Computed values

[r2SCAN+rVV10] Cs2Tl3InBr6 (C2/m): Tl–Br nearest-neighbor distance = 3.26 Å, In–Br nearest-neighbor distance = 3.29 Å, Cs–Br nearest-neighbor distance = 3.51 Å
[SOGGA] IrNi5CuPd (Immm) (remark: doubtful): total magnetic moment per atom = 0.27 μB per atom
[SevenNet-l3i5 (machine-learned potential)] Sc2MgSe4 (R3m): second-order elastic constant C44 = 18.50 GPa, polycrystalline Poisson's ratio ν (Hill average) = 0.367, longitudinal sound speed in the polycrystalline material = 4.318 km s⁻¹, aggregate shear-wave velocity VS = 1.981 km s⁻¹, elastic Debye temperature θD = 222.4 K
[r²SCAN] Ba2Au4Ga3Si (P-4m2): average Bader charge of Ba = 1.32 e, average Bader charge of Au = -0.97 e, average Bader charge of Ga = 0.35 e, average Bader charge of Si = 0.20 e
[r²SCAN] Y3RuO7 (Amm2), at 300 K: 3rd-order/2nd-order force ratio in percent for thermal displacements with classical statistics = 15, percentage of the inverse lifetime of heat-carrying phonons due to four-phonon collisions = 25, percentage contribution of tunneling to thermal conductivity = 32
[LDA] CaCdOS (P6_3mc), +1.5% uniaxial strain along [0001]: orientationally averaged effective hole mass (harmonic average) = 0.487 m_0
[r²SCAN] L10 VPt, (110) surface, 17.0 Å film: average DOS within approximately ±0.2 eV of the Fermi level = 0.843 states/eV per atom
[r2SCAN+rVV10] orpiment (As2S3): bulk modulus K = 21 GPa; vs lab value: bulk modulus = 13.3 GPa (monoclinic alpha (orpiment), 300 K, high-pressure powder XRD)
[r²SCAN] Sc5PtGa4 (P4/mmm): bare Drude plasma energy = 3.37 eV, lowest unscreened intraband plasma energy over electric-field directions = 2.34 eV, first (lowest) plasmon energy = 13.93 eV, −Re(ε)/Im(ε) at a wavelength of 633 nm = 0.11, fraction of incident sunlight absorbed by an opaque specimen = 41 %, daylight transmission at 10 nm thickness = 22 %
[r2SCAN+rVV10 with HSE06 band edges] BaMg2Sb2(0001)/rhombohedral InSe(0001): valence band step from InSe to BaMg2Sb2 = 1.48 eV, conduction band step from InSe to BaMg2Sb2 = 1.53 eV
[r²SCAN] Ir2Al8Si (C2/m): average Bader charge of Al = 1.67 e, average Bader charge of Si = -2.19 e
[r2SCAN+rVV10] Ca2SnI6 (P-31m): one-dimensional r.m.s. amplitude of vibration of calcium atoms at 298 K = 0.156 Å, one-dimensional r.m.s. amplitude of vibration of tin atoms at 298 K = 0.158 Å, one-dimensional r.m.s. amplitude of vibration of iodine atoms at 298 K = 0.159 Å
[r²SCAN] NaAg3HfS4 (P-43m), neutral Hf vacancy, 36-atom cell (remark: doubtful: the moment doesn't fit the electron count, so bands are partly filled on this k-mesh): total spin moment ms of the cell = 2.445 Bohr magnetons, largest atomic spin magnetic moment = 0.295 Bohr magnetons
[r²SCAN] LaInO3 (R-3c): in-plane (ab) hole effective mass = 1.7 m_0, m*h,∥c = 1.1 m_0
[PBEsol] cubic perovskite RbUO3: mass per unit volume = 7.701 g/cm3, mean nearest-neighbor separation = 2.334 Å, a-axis length = 4.311 Å, ⟨d⟩ from the Rb site to its 12 NNs = 3.048 Å; vs lab value: a = 4.323 Å (cubic perovskite)
[PBEsol] In6GaP3As4 (R3m) (remark: without LO-TO splitting): maximum zone-center phonon frequency (no LO-TO splitting) = 344 cm⁻¹